First-principles data

With r2SCAN+rVV10, we obtain for Cu$_{4}$SnTe$_{4}$ in P-3m1 a total magnetic moment per atom of 0.0 μB/atom.
Calculations on Li$_{2}$Na$_{4}$Te$_{9}$Ti$_{3}$Zr in P3m1 with r2SCAN (remark: the magnetic order is undecided) yield a total magnetic moment per atom of 0.2 μB/atom.
With HSE06, we obtain for GdScS3 in Pnma (remark: in its own antiferromagnetic order) a total magnetic moment per atom of 0.0 μB/atom.
With r2SCAN, we obtain for Co$_{2}$FeNi$_{2}$Pt in Amm2 (Amm2 order with 71% unlike pairs) a total magnetic moment per atom of 1.4 μB/atom.
With r2SCAN, we obtain for DyHg2 in P6/mmm (remark: 4f moments left out; the magnetic order is undecided) a total magnetic moment per atom of 0.1 μB/atom.
Calculations on Al$_{3}$CaO$_{7}$Sc in Cc with HSE06 yield a total magnetic moment per atom of 0.0 μB/atom.
With r2SCAN+U, we obtain for K$_{2}$MoO$_{6}$U in I4/mmm a total magnetic moment per atom of 0.0 μB/atom.
Calculations on AuS$_{2}$Y in R-3m with r2SCAN yield a total magnetic moment per atom of 0.0 μB/atom.
Calculations on HfS$_{8}$Sn$_{2}$V in P3m1 (spins alternating (10-10) planes) with HSE06+D3(BJ) yield a total magnetic moment per atom of 0.0 μB/atom.
With r2SCAN+rVV10, we obtain for CoBr$_{2}$ (cobalt bromide) in Pnma a total magnetic moment per atom of 0.0 μB/atom.
Measurements on unstrained Fe2AlB2 (orthorhombic Fe2AlB2 type, Cmmm) find a saturation moment per atom of 0.5 μB (powder, SQUID magnetometry). Calculations on Fe2AlB2 in Cmmm (+0.8% biaxial strain in the (001) plane) with PBEsol yield a total magnetic moment per atom of 0.5 μB/atom.
Calculations on NiPtRh in P3m1 with AM05 yield a total magnetic moment per atom of 0.5 μB/atom.